Calculated properties

TiTaNbW (Cmm2) by r2SCAN => nearest neighbours (Ti–W) 2.72 Å, nearest neighbours (Ta–W) 2.78 Å, nearest neighbours (Nb–Nb) 2.80 Å
monoclinic lead mercury selenide Pb$_{4}$HgSe$_{5}$ (#12) by r2SCAN => mean distance from Pb to its 6 nearest neighbours 3.076 Å
rhombohedral GaGe$_{2}$AsTe$_{6}$ (#146), temperature: 600, bands: hse06, carriers: holes, doping: 19 by AMSET without the carriers' screening of phonons (r²SCAN's bands fitted to HSE06's, with spin-orbit coupling) => Seebeck coefficient with 10¹⁹ holes per cm³ at 600 K by AMSET 372 μV/K
monoclinic OsBr$_{2}$Cl$_{8}$ (#12) by HSE06 => calculated band gap 0.39 eV
fcc metallic lead by r²SCAN+rVV10 => isotropic shear modulus 11.7 GPa, isotropic Young's modulus 32.5 GPa, isotropic Poisson's ratio 0.387, elastic constant C11 55.2 GPa, elastic constant C12 44.1 GPa, elastic constant C13 44.1 GPa [experiment: shear modulus 5.5 GPa (293 K), Young's modulus 16 GPa (thin rod), Poisson's ratio 0.45 (approximate), C11 48.3 GPa (single crystal, 293 K, flexural and torsional vibration), C12 40.9 GPa (single crystal, 293 K, adiabatic, vibrating rod resonance)]
trigonal NiAsTe (#156) by r²SCAN+rVV10 => lowest optical phonon at the zone centre (negative if imaginary) 108.3 cm⁻¹
rhombohedral LAO by PET-MAD, Reuss's bound at 300 K, on a structure that the potential relaxed and DFT didn't => bulk modulus 173 GPa [experiment: bulk modulus 177 GPa (rhombohedral perovskite, XRD)]
Ti4AlGe6Si (I-4m2) by r2SCAN => interband ε2 (0.5 eV) 34, interband ε2 (0.75 eV) 41, interband ε2 (1 eV) 39, interband ε2 (1.25 eV) 29, interband ε2 (1.5 eV) 28, interband ε2 (2 eV) 26
hexagonal lanthanum tin antimonide La$_{10}$Sn$_{3}$Sb$_{3}$ (#189) by r2SCAN => states at the Fermi level 0.63 per eV per atom
L12 scandium trialuminide, holes by r²SCAN + spin-orbit coupling (remark: The undoped crystal's own electrons and holes change the coefficient by 10 μV/K or more up to 10²¹ per cm³ at 300 K, up to 10²¹ at 600 K and up to 10²¹ at 900 K, and the second set's often at heavier doping and lower temperature too. Those values hang on the overlap, and on giving electrons and holes the same relaxation time. r2SCAN can close a real gap. HSE06 gives these bands no gap) => highest power factor over relaxation time (300 K) 0.058 ×10¹⁰ W/(m K² s), highest power factor over relaxation time (600 K) 0.26 ×10¹⁰ W/(m K² s), highest power factor over relaxation time (900 K) 0.43 ×10¹⁰ W/(m K² s)
tetragonal intermetallic Pr$_{2}$NiGa$_{12}$ (#125) by r2SCAN => bulk modulus 79 GPa
monoclinic silver magnesium chloride AgMg$_{3}$Cl$_{8}$ (#12) by r²SCAN+rVV10 => hole density of states mass 2.5 m_e, effective density of valence states at 300 K 1e+20 per cm³, distance to the next valence band of its spin 0.04 eV
hexagonal magnesium cadmium oxide Mg$_{3}$CdO$_{4}$ (#187) by BEEF-vdW => lowest optical phonon at the zone centre (negative if imaginary) 98.73 cm⁻¹
cubic lanthanum trihydride by r2SCAN => elastic constant (C11) 88.6 GPa, elastic constant (C12) 77.5 GPa, elastic constant (C44) 85.5 GPa
monoclinic C$_{5}$H$_{4}$CuN$_{2}$O$_{4}$ (#14) by HSE06 => calculated layer band gap 3.51 eV
tetragonal yttrium nickel zinc silicide Y$_{2}$Ni$_{4}$ZnSi$_{3}$ (#115) by r2SCAN => unscreened plasma energy of free electrons 4.45 eV, least unscreened plasma energy over polarisations 3.68 eV, lowest plasmon 16.63 eV, plasmonic quality −ε1/ε2 at 633 nm 0.20, sunlight absorbed by an opaque piece 40 %, daylight through a 10 nm film 35 %
tetragonal ZnBaPF (101) (#129), P-terminated, with ZnF beneath, from the bulk band edges by r2SCAN => surface ionization energy 4.29 eV
triclinic C$_{18}$H$_{20}$Ag$_{2}$N$_{4}$O$_{6}$S$_{2}$ (#2) by r²SCAN + spin-orbit coupling => r2SCAN gap with the coupling 2.50 eV
monoclinic intermetallic Mg$_{18}$Al$_{11}$ (#8) by r2SCAN => nearest neighbours (Al–Al) 2.68 Å, nearest neighbours (Mg–Al) 2.76 Å, nearest neighbours (Mg–Mg) 2.92 Å
tetragonal cadmium indium chromium chloride CdIn$_{2}$CrCl$_{6}$ (#87) by r²SCAN+U+rVV10 => nearest neighbours (Cr–Cl) 2.39 Å, nearest neighbours (Cd–Cl) 2.56 Å, nearest neighbours (In–Cl) 3.24 Å
triclinic lithium lead manganese oxide Li$_{3}$PbMnO$_{6}$ (#1) by r2SCAN => distance to the next valence band of its spin 0.09 eV
orthorhombic intermetallic YPd$_{2}$In$_{3}$ (#71) by r2SCAN => resistivity times mean free path along worst axis 24.0 ×10⁻¹⁶ Ω m²
triclinic C$_{11}$H$_{15}$N$_{5}$O$_{3}$ (#2) by r²SCAN+rVV10 => formation energy -0.31 eV/atom
ferroelectric orthorhombic ZrO$_{2}$(100)/tetragonal BaS$_{3}$(001) junction by r²SCAN+rVV10 with HSE06 band edges => valence offset (film less substrate) -1.37 eV, conduction offset (film less substrate) 1.68 eV